First-principles data

Q: What does r2SCAN give for scheelite gadolinium niobate?
A: The me* (DOS) is 9.9 mₑ, the effective density of states at the conduction band edge at 300 K is 7.8e+20 cm^-3, the energy difference from the first conduction band to the next with the same spin is 0.02 eV, the hole effective mass is 3.1 mₑ, the mh* (DOS) is 5.9 mₑ and the effective valence band density of states (300 K) is 3.6e+20 cm^-3.

Q: What does r2SCAN+U give for LuCrO4 in I4122?
A: The effective mass of electrons is 3.90 mₑ.

Q: What does r2SCAN give for orthorhombic nickel germanide (biaxial ε∥ = -3%, (001) plane) (remark: doubtful)?
A: The strain energy per atom is 18.10 meV atom⁻¹.

Task: estimate the LDA result for ordered Rb0.25K1.75O in #44 (remark: doubtful: it includes the strain energy of another functional's geometry).
Answer: enthalpy of formation -1.34 eV per atom

Task: estimate the LDA result for 1T-palladium diselenide.
Answer: V/N 18.7 A^3/atom
Experimentally, PdSe2 (Pbca) has a volume of 21.20 Å³/atom (diffraction).

Q: What does r2SCAN+rVV10 give for Y4SiTe3 in P2/c?
A: The average partial charge on yttrium by Bader partitioning is 1.68 e, the average partial charge on silicon by Bader partitioning is -2.30 e and the average partial charge on tellurium by Bader partitioning is -1.47 e.

Task: estimate the r2SCAN result for the Se_{S} defect (next to 1 Ca and 3 Mo) in Chevrel phase Mo6CaS8 (sublattice concentration 1/16).
Answer: unit-cell parameter a 9.247 Å, lattice constant c 11.46 Å, avg. dopant–NN distance (4 neighbors) 2.577 Å and volume change per atom 0.785 %

Task: estimate the r2SCAN result for Cu5F8 in #12.
Answer: net spin moment 0.23 μ_B/atom

Task: estimate the r2SCAN result for Eu/CdS (000-1).
Answer: interface energy E_int -5.72 J/m^2

Q: What does r2SCAN+U give for V2MnK2O7 in #113?
A: The avg. on-site spring constant k of K is 36 N/m, the avg. on-site spring constant k of Mn is 171 N/m, the avg. on-site spring constant k of V is 806 N/m and the avg. on-site spring constant k of O is 243 N/m.

Task: estimate the r2SCAN result for Mg3PtSi3Ge2 in P-62m.
Answer: enthalpy of formation -0.17 eV per atom

Task: estimate the vdW-DF3-opt2 result for α-indium(I) chloride.
Answer: unit-cell parameter a 12.242 Å
As measured, it has a = 12.373 Å (β (yellow, cubic)).

Q: What does r2SCAN+U give for Mg3Fe3P4O16 in #1?
A: The elastic stiffness constant C44 is 38.9 GPa, the elastic stiffness constant C55 is 33.0 GPa, the elastic stiffness constant C66 is 30.1 GPa, the elastic stiffness constant C14 is -0.5 GPa, the elastic stiffness constant C15 is -1.7 GPa and the elastic stiffness constant C16 is 4.3 GPa.

Q: What does r2SCAN give for the (101) surface of La2Au in Pnma (ending in half a plane of La over La)?
A: The E_vac − EF is 2.83 eV.

Task: estimate the r2SCAN result for Rh12Ir3Fe in #123.
Answer: N(E) within ~0.4 eV of EF 1.140 states/eV per atom, spin polarisation in the vicinity of the Fermi level 3.42 % and maximum site-projected spin moment 3.413 μB

Q: What does r2SCAN give for VCu3O6 in #36?
A: The ratio of bulk modulus to shear modulus is 1.83, the longitudinal acoustic velocity is 4.81 km/s, the transverse wave speed cT is 2.70 km/s, the average speed of sound is 3.01 km/s, the T_Debye is 386 K and the κL,min is 1.1 W/(m·K).

Task: estimate the r2SCAN+rVV10 result for SrCaAuBi in F-43m.
Answer: nearest-neighbour bond length d(Ca–Au) 3.35 Å, nearest-neighbour bond length d(Sr–Au) 3.35 Å and nearest-neighbour bond length d(Sr–Bi) 3.35 Å

Task: estimate the r2SCAN result for CuSc2Se in #63.
Answer: enthalpy of formation -1.03 eV per atom

Task: estimate the r2SCAN shifted to the HSE06 gap+SOC result for TlKBr2 in #123.
Answer: ordinary refractive index at 589 nm 2.09 and index of refraction along c at a wavelength of 589 nm 2.10

Task: estimate the r2SCAN shifted to the HSE06 gap+SOC result for Bi2TiO5 in C2/c.
Answer: refractive index for 589 nm light polarised parallel to the b-axis 2.34, refractive index at 589 nm normal to the ab plane 2.35 and na(589 nm) 2.38

Task: estimate the r2SCAN result for bcc barium (spin-restricted).
Answer: enthalpy of formation 0.00 eV per atom

Q: What does r2SCAN+rVV10 give for Ni3GeS5 in #156?
A: The enthalpy of formation is -0.45 eV per atom.

Task: estimate the r2SCAN result for the Y5LaS6(001) surface in #12 (terminated by 3 S, with 3 Y beneath).
Answer: E_vac − EF 5.30 eV

Q: What does r2SCAN+SOC give for iron trialuminide (FeAl3) in #136 (remark: The undoped crystal's own electrons and holes change the coefficient by 10 μV/K or more up to 10¹⁸ per cm³ at 300 K, up to 10¹⁹ at 600 K and up to 10²⁰ at 900 K, and the second set's often at heavier doping and lower temperature too. Those values hang on the gap, and on giving electrons and holes the same relaxation time. HSE06 gives these bands a gap of 0.65 eV)?
A: The Seebeck coefficient S (undoped, DOS scattering, 300 K) is 348 μV K⁻¹, the Seebeck coefficient S (undoped, DOS scattering, 600 K) is 224 μV K⁻¹ and the Seebeck coefficient S (undoped, DOS scattering, 900 K) is 166 μV K⁻¹.

Q: What does HSE06 give for MgRuO4 in P2/c?
A: The calculated bandgap is 1.40 eV.

Task: estimate the r2SCAN result for Rh4MnLa2As3 in #115.
Answer: magnitude of the Mn quadrupole coupling constant 20.8 MHz and position of the highest-frequency peak in the manganese NQR spectrum 6.24 MHz

Task: estimate the r2SCAN+rVV10 result for PbCl3 in #59.
Answer: hyperbolic spectral bandwidth Δ(ħω) 2.67 eV and interband ε2 averaged over 800–2500 nm 0.02

Q: What does r2SCAN give for the tetragonal strontium molybdate(101) surface (Sr-terminated, with O beneath)?
A: The direction-averaged surface stress (tensile positive) is -0.1 N/m.

Task: estimate the r2SCAN result for the Eu2GeB2O8(001) surface in #60 (B-terminated, with a half-occupied layer of Ge, 2 O and O beneath, from the bulk band edges).
Answer: surface electron affinity 6.65 eV

Task: estimate the HSE06+SOC result for electrons in β-cadmium uranate.
Answer: Seebeck coefficient at 300 K and a carrier concentration of 1e+18 cm⁻³ -791 μV K⁻¹, Seebeck coefficient at 300 K and a carrier concentration of 1e+19 cm⁻³ -593 μV K⁻¹, Seebeck coefficient at 300 K and a carrier concentration of 1e+20 cm⁻³ -396 μV K⁻¹ and Seebeck coefficient at 300 K and a carrier concentration of 1e+21 cm⁻³ -209 μV K⁻¹

Task: estimate the r2SCAN result for In2Sr2Ge3 in #12.
Answer: bulk modulus B0 44 GPa

Q: What does r2SCAN give for the Ge3As2P(20-1) surface in #12?
A: The γ_surf is 0.04 J/m^2.